Computed values

[r2SCAN] monoclinic Fe2TiO5 [C2/c]: volume per atom = 10.4 Å3/atom [experiment: volume 10.43 Å³/atom (diffraction)]
[EAM (force field)] hcp Pd [P6_3/mmc]: volume per atom = 14.7 Å3/atom [experiment: Pd (Fm-3m): volume 14.75 Å³/atom (diffraction)]
[HSE06] trigonal In2AlAsSb2 [P3m1]: volume per atom = 30.8 Å3/atom
[r2SCAN] monoclinic Ag2MoI4O14 [C2/c]: volume per atom = 14.7 Å3/atom [experiment: volume 14.80 Å³/atom (293 K, diffraction)]
[r2SCAN] tetragonal YTi2Pt2 [I4/mmm]: volume per atom = 19.8 Å3/atom
[r2SCAN] orthorhombic Hf2ZrN4 [Cmcm]: volume per atom = 12.0 Å3/atom
[r2SCAN] Sc12Ni5Al [Immm]: volume per atom = 19.4 Å3/atom
[r2SCAN] tetragonal Y5Ru2Ga [I4/mcm]: volume per atom = 24.4 Å3/atom
[AM05] B2 RhAl [Pm-3m], -1.5% biaxial strain in the (001) plane: volume per atom = 12.9 Å3/atom
[r²SCAN+rVV10] orthorhombic WO2F2 [Cmcm]: volume per atom = 12.4 Å3/atom
[SCAN+rVV10] trigonal NaLiZnS2 [P3m1]: volume per atom = 17.7 Å3/atom
[r2SCAN] Cd5ZnS4Se2 [Pmm2]: volume per atom = 25.4 Å3/atom
[r2SCAN] hexagonal ZrP: volume per atom = 18.7 Å3/atom [experiment: ZrP (Fm-3m): volume 18.30 Å³/atom (diffraction)]
[MACE-MPA-0 (a learned potential that was trained on PBE), at its own relaxed structure and not DFT's] orthorhombic Rh2Si [Pnma]: volume per atom = 13.4 Å3/atom
[r2SCAN] AgNbO3 [Cmcm]: volume per atom = 12.1 Å3/atom [experiment: AgNbO3 (Pbcm): volume 12.15 Å³/atom (292 K, diffraction)]
[r2SCAN] cubic UCoSb [F-43m] (remark: doubtful): volume per atom = 21.1 Å3/atom